First-principles data

MgCd3Te4 (P3m1) by r2SCAN meta-GGA -> cell parameter a 4.620 Å, c-axis length 15.11 Å, mass density 5.183 g/cm³, nearest-neighbor distance averaged over all atoms 2.826 Å
GaBrI2 (C2/m, #12), at 3 GPa by HSE06+D3 -> cell parameter a 12.61 Å, unit-cell parameter b 7.023 Å, c-axis length 7.694 Å, mass density 4.951 g/cm³, nearest-neighbor distance averaged over all atoms 2.455 Å, d_min(I–first shell) 2.450 Å
AlB2-type ScB2 (P6/mmm) by vdW-DF-cx -> cell parameter a 3.138 Å, c-axis length 3.497 Å; vs lab value: a = 3.148, c = 3.515 Å (295 K, quoted from earlier work)
Au3Cu5 (Cmmm, #65), Zn_Cu center (site 1 of 3), 1 in 20 by r2SCAN meta-GGA -> cell parameter a 7.484 Å, unit-cell parameter b 7.709 Å, c-axis length 3.852 Å, mean distance between the dopant and its 12 nearest neighbours 2.692 Å, relative change in mean atomic volume 0.437 %
B2 TiCo (Pm-3m) by PBE+D3 -> cell parameter a 2.945 Å; vs lab value: a = 2.995 Å (CsCl type)
Rh4CoGa5 (P4/mmm, #123) by DFT (PBEsol) -> cell parameter a 2.974 Å, c-axis length 14.74 Å, mass density 10.43 g/cm³, nearest-neighbor distance averaged over all atoms 2.554 Å, shortest interatomic distance 2.492 Å
RbSnBi (P63mc, #186), Ba_Rb center, 1 in 8 by r2SCAN meta-GGA -> cell parameter a 4.628 Å, c-axis length 13.32 Å, mean distance between the dopant and its 7 nearest neighbours 3.719 Å, relative change in mean atomic volume -0.095 %
In5N2P2Sb (R3m, #160), at 1 GPa by r2SCAN meta-GGA -> cell parameter a 3.949 Å, c-axis length 50.34 Å, mass density 5.759 g/cm³, nearest-neighbor distance averaged over all atoms 2.349 Å, d_min(In–first shell) 2.135 Å, largest In–ligand distance in the first coordination shell 2.539 Å
ordered CsLaS0.5Se1.5 (P3m1, #156) by r2SCAN meta-GGA -> cell parameter a 4.443 Å, c-axis length 16.60 Å, mass density 4.756 g/cm³, nearest-neighbor distance averaged over all atoms 3.159 Å, d_min(La–first shell) 2.949 Å, largest La–ligand distance in the first coordination shell 3.042 Å
orthorhombic CsPbBr3 (Pnma), -0.5% biaxial strain in the (010) plane by r2SCAN meta-GGA -> cell parameter a 9.801 Å, unit-cell parameter b 4.630 Å, c-axis length 16.86 Å, mass density 5.035 g/cm³, nearest-neighbor distance averaged over all atoms 3.115 Å, d_min(Pb–first shell) 2.864 Å; vs lab value: CsPbBr3 (perovskite, Pnma): a = 5.874 Å (on the paper's own axes); unstrained CsPbBr3 (orthorhombic, Pnma): density 4.86 g/cm³
tetragonal Mo5Si3 by r²SCAN0 -> cell parameter a 9.593 Å, c-axis length 4.857 Å; vs lab value: a = 9.642, c = 4.905 Å (W5Si3 type)
WIr8 (I4/mmm, #139) by DFT (PBEsol) -> cell parameter a 8.157 Å, c-axis length 3.839 Å, mass density 22.39 g/cm³, nearest-neighbor distance averaged over all atoms 2.684 Å
Cu2MgSiS4 (Pmn21, #31) by revTPSS -> cell parameter a 7.558 Å, unit-cell parameter b 6.401 Å, c-axis length 6.177 Å; vs lab value: a = 7.563, b = 6.448, c = 6.179 Å (293 K, diffraction, on the paper's own axes)
ordered Cd0.25Zn0.75S0.75Se0.25 (Pma2, #28) by r2SCAN meta-GGA -> cell parameter a 7.904 Å, unit-cell parameter b 7.881 Å, c-axis length 5.572 Å
Tl2CdSnSe4 (I-42m, #121) by r²SCANh -> cell parameter a 8.155 Å, c-axis length 6.930 Å; vs lab value: a = 8.049, c = 6.857 Å (polycrystal, powder X-ray diffraction)
ε-ZrH2 (I4/mmm) by r2SCAN meta-GGA -> cell parameter a 3.524 Å, c-axis length 4.420 Å, mass density 5.641 g/cm³, nearest-neighbor distance averaged over all atoms 2.080 Å, Zr–neighbour distance averaged over the 8 closest atoms 2.080 Å; vs lab value: a = 3.52, c = 4.45 Å (tetragonal), density 5.61 g/cm³ (fct)
Ga4BAs4Sb (R3m) by r2SCAN meta-GGA -> cell parameter a 3.966 Å, c-axis length 48.81 Å, mass density 5.329 g/cm³, nearest-neighbor distance averaged over all atoms 2.397 Å